Compound & Space group & System & experiment & Method & Mean atomic volume [Å³/atom] \\
\hline
ordered LuSe₀.₈S₀.₂ & No. 139 & (001)-plane biaxial strain: -1% & - & PET-MAD-S 1.6 (machine-learned potential) & 21.3 \\
Bi2Mo2O9 & P21/c & - & volume = 14.81 Å³/atom (diffraction) & HSEsol & 14.4 \\